r2SCAN+U gives layered LiVO2 [R-3m] an average volume per atom of 8.9 Å^3/atom. r²SCAN gives MnNi4RuPt2 [I4/mmm] a density of 12.72 g cm⁻³, an E_hull (compound itself excluded from the hull) of 61 meV per atom, a cohesion energy of 5.11 eV per atom and a Fermi-level density of states of 0.72 per eV per atom. the Bethe-Salpeter equation (on r2SCAN's bands, from G0W0's gap) predicts that Na3PO3S [R3c] (gap: G0W0) has a calculated optical gap (first bright exciton, based on the G₀W₀ band gap) of 6.53 eV. GGA-PBE gives Rb2Sn2O3 [Pmmn] an average volume per atom of 24.6 Å^3/atom. Measurements on Rb2Sn2O3 (R-3m) find a volume of 23.07 Å³/atom (diffraction).